{"formula": "rhombohedral La2TiCo16", "sg": "R3m, #160", "xc": "r2SCAN", "partial DOS of La 5d states at E_F per eV and La atom": 0.59, "partial DOS of La 4f states at E_F per eV and La atom": 0.081, "partial DOS of Ti 3d states at E_F per eV and Ti atom": 0.89, "partial DOS of Co 3d states at E_F per eV and Co atom": 0.76}
{"formula": "hexagonal Hf5Ge3C", "sg": "P63/mcm, #193", "xc": "Meep, on r²SCAN", "wire-grid polarizer extinction ratio at 365 nm [dB]": 35.2, "transmittance of the wire-grid polariser at a wavelength of 365 nm [%]": 64}
{"formula": "P6/mmm LaZn5(10-10) on R-3 CaSnO3(10-14), fit 2", "xc": "r²SCAN+rVV10", "shortest distance across the interface [Å]": 2.25, "interfacial dipole shift [eV]": -0.0180}
{"formula": "trigonal SrMg2H6", "sg": "P-31m, #162", "case": "-1.5% (11-20) biaxial strain", "xc": "r2SCAN", "lowest ω_opt(Γ) (< 0 if imaginary) [cm^-1]": 91.30}
{"formula": "orthorhombic Au12In3Sn", "sg": "Pmm2, #25", "xc": "r2SCAN", "occupation n_5s per Sn atom": 1.7, "centroid of the occupied Sn 5s PDOS (E_F = 0) [eV]": -7.15, "occupation n_5p per Sn atom": 2.8, "centroid of the occupied Sn 5p PDOS (E_F = 0) [eV]": -4.17}
{"formula": "trigonal YScAu2Si2", "sg": "P3m1, #156", "case": "cell parameters taken from YScAu2Ge2", "xc": "HSE06", "remark": "doubtful: the average over energy may be far from the value at the Fermi level itself, and can even change the other way", "DOS within ~0.2 eV of E_F [states/eV per atom]": 0.207}
{"formula": "HfZnBi", "sg": "I4/mmm", "xc": "optB88-vdW", "DOS within ~0.2 eV of E_F [states/eV per atom]": 0.466}
{"formula": "orthorhombic Bi2In3S7", "sg": "Cmc21, #36", "xc": "r²SCAN+rVV10", "bismuth electric field gradient (V_zz) [×10²¹ V/m²]": 9.35, "η_Q(Bi)": 0.51, "abs(C_Q) for Bi [MHz]": 95.4, "frequency of the uppermost Bi NQR line [MHz]": 15.6}
{"formula": "monoclinic NH4ReCl6", "sg": "C2/c, #15", "xc": "r²SCAN+rVV10", "abs(C_Q) for Re [MHz]": 503, "frequency of the uppermost Re NQR line [MHz]": 137}
{"formula": "SnGeO4", "sg": "Cmmm", "case": "Al on Sn's site", "xc": "DD-RSH-CAM", "remark": "further charges may be stable", "transition level ε(0/-) measured from the VBM [eV]": 2.13, "transition level ε(0/-) measured down from the CBM [eV]": 2.14}
{"formula": "orthorhombic vanadium hemicarbide", "sg": "Pbcn, #60", "xc": "r2SCAN", "Bader partial charge averaged over V sites [e]": 0.99, "Bader partial charge averaged over C sites [e]": -1.98}
{"formula": "monoclinic HoNi2B2", "sg": "C2/c, #15", "xc": "r2SCAN", "second-order elastic constant C46 [GPa]": -19.7}
{"formula": "tetragonal Ba2YCu3O6", "sg": "P4/mmm", "xc": "r2SCAN", "antiferromagnetic ordering temperature [K]": 226, "T_MFA [K]": 391, "paramagnetic Curie–Weiss temperature [K]": -324, "magnon bandwidth [meV]": 475, "maximum magnon propagation speed [km s⁻¹]": 150, "experiment": "Néel temperature 420 K (by neutron diffraction, on coaligned single crystals)"}
{"formula": "cubic La12Co6Sn", "sg": "Im-3, #204", "xc": "r2SCAN", "abs(C_Q) for Co [MHz]": 38.8, "frequency of the uppermost Co NQR line [MHz]": 8.31, "tin electric field gradient (V_zz) [×10²¹ V/m²]": 0.04, "η_Q(Sn)": 0.85}
{"formula": "Cu2GaF6", "sg": "Pnnm", "xc": "HSE06", "computed band gap [eV]": 0.46}
{"formula": "KH(110)/CuInS2(110) junction", "xc": "r²SCAN+rVV10 with HSE06 band edges", "VBO (KH relative to CuInS2) [eV]": -1.96, "CBO (KH relative to CuInS2) [eV]": 1.36}